Compound	Space group	System	Method	Result	lab value
Ta2GeSi3	P4mm	-	r²SCAN	density of states within about 0.2 eV of the Fermi level 0.257 states/eV per atom	-
Co2NiIn3	P-3m1	-	PBE	volume 15.5 Å³/atom	-
K2CdSiS4	I-4	-	r²SCAN	volume 26.3 Å³/atom	-
Tl2Pb2CuO6	I4/mmm	at 5 GPa	LDA	density of states within about 0.4 eV of the Fermi level 0.110 states/eV per atom	-
NaI	Fm-3m	temperature: 300	r2SCAN+rVV10	lattice thermal conductivity along c at 300 K by the Boltzmann equation in r2SCAN 2.14 W/(m K)	thermal conductivity = 0.018 W/(cm K), or 1.8 W/(m K) (rocksalt, 298 K)
NaPdPt	Imma	-	r²SCAN	formation energy -0.31 eV/atom	-
Li3Sb	Fm-3m	-	PW91+SOC	calculated smallest direct gap 2.163 eV	Li3Sb (Fm-3m): smallest direct gap = 3.1 eV (film, optical)
Sr3CaSiI4	C2/m	-	r2SCAN+rVV10	density 3.92 g/cm³; energy above competing phases 35 meV/atom; cohesive energy 3.54 eV/atom	-
B4PN3	P-43m	-	PBEsol	formation energy -0.66 eV/atom	-
VPd2	Immm	-	PET-OMAD-S (machine-learned potential)	shear modulus (Hill average) 88.68 GPa; Young's modulus (Hill average) 233.5 GPa; Poisson's ratio (Hill average) 0.317; longitudinal speed of sound in a polycrystal 5.596 km/s; transverse speed of sound in a polycrystal 2.900 km/s; elastic Debye temperature 402.4 K	-
LaBiTe3	C2/m	-	derived from perturbation theory for the dielectric response (r2SCAN)	largest principal refractive index 3.76; mean Born charge of Bi 4.54 e	-
ScAlCO	P63mc	-	r2SCAN, of the electrons alone, at long wavelengths	refractive index 2.649; birefringence 0.399	-